{"formula": "KCoTaSe3", "sg": "P21/m", "xc": "r²SCAN", "electronic density of states at the Fermi level N(EF) [per eV per atom]": 0.14}
{"formula": "P41212 Ti5Si4(001) on Fm-3m SrS(100)", "xc": "r2SCAN+rVV10 with HSE06 band edges", "remark": "this method failed a lab check: a barrier's change between two metals on one substrate", "n-type barrier height [eV]": 0.423, "p-type barrier height [eV]": 2.99}
{"formula": "GdOF", "sg": "P4/nmm", "xc": "r²SCAN", "theoretical Eg^dir [eV]": 4.75}
{"formula": "Ge4Bi3InTe10", "sg": "Pm", "case": "neutral vacant Ge site (site 2 of 4), 36-atom cell", "xc": "HSE06", "N(E) within ~0.4 eV of EF [states/eV per atom]": 0.212}
{"formula": "Y3BiO3", "sg": "C2/m", "case": "Y interstitial, in the growth that favours it most", "xc": "r2SCAN with HSE06 band edges", "E_form at the VBM (q = -3) [eV]": 5.74}
{"formula": "Y2Mo4O15", "sg": "P21/c", "case": "on the r2SCAN structure", "xc": "evGW0", "theoretical energy gap [eV]": 6.12, "experiment": "optical gap = 3.5 eV (roughly, from a Tauc plot for an indirect gap, at an unstated temperature, by diffuse reflectance, on a powder)"}
{"formula": "CsYZnSe3", "sg": "Cmcm", "xc": "r2SCAN+rVV10", "phonon free energy Fph(50 K) [meV atom⁻¹]": 22, "phonon free energy Fph(100 K) [meV atom⁻¹]": 16, "phonon free energy Fph(200 K) [meV atom⁻¹]": -10, "phonon free energy Fph(298 K) [meV atom⁻¹]": -47, "phonon free energy Fph(600 K) [meV atom⁻¹]": -206, "phonon free energy Fph(1000 K) [meV atom⁻¹]": -476}
{"formula": "MgZnMnO4", "sg": "Imma", "xc": "r2SCAN+U", "bulk modulus B [GPa]": 169}
{"formula": "CuMnHfS4", "sg": "Imma", "xc": "r²SCAN", "average Bader volume of Cu [Å³]": 13.9, "average Bader volume of Mn [Å³]": 10.4, "average Bader volume of Hf [Å³]": 12.0, "average Bader volume of S [Å³]": 24.3}
{"formula": "W3Si4", "sg": "I4/mmm", "xc": "r²SCAN", "lowest E_f (antisite pair) [eV]": 4.44}
{"formula": "CeTeCl", "sg": "Pnma", "xc": "r2SCAN+rVV10", "electron effective mass mn* (density of states) [m_e]": 37, "effective density of states at the conduction band edge at 300 K [cm^-3]": 5.7e+21, "ΔE to next CB (same spin) [eV]": 0.00, "effective hole mass [m_e]": 28, "hole DOS mass mdh [m_e]": 11, "300 K effective density of valence-band states NV [cm^-3]": 9.1e+20}
{"formula": "I4/mmm TiH2(101) on P4/nmm Bi2OS2(001)", "xc": "r2SCAN+rVV10", "remark": "this method failed a lab check: work of separation", "ideal work of separation (W_sep) [J/m²]": 0.926}
{"formula": "BiScTe3", "sg": "C2/m", "xc": "r2SCAN+rVV10", "net magnetization [Bohr magnetons per atom]": 0.00}
{"formula": "bilayer ZrGeTe4", "xc": "r2SCAN+rVV10", "remark": "this method failed a lab check: work of separation", "work of adhesion (Wad) [J/m²]": 0.356}
{"formula": "AsTe", "sg": "Fm-3m", "case": "neutral vacant Te site, Te-rich", "xc": "r2SCAN+rVV10", "formation energy before geometry optimization [eV]": 1.56}
{"formula": "Tl2LaTbSe4", "sg": "P2/m", "xc": "r2SCAN+rVV10", "hole effective mass mh* normal to the (001) plane [m_e]": 0.21, "a-axis hole mass mh,a [m_e]": 0.46, "hole effective mass along b [m_e]": 0.46}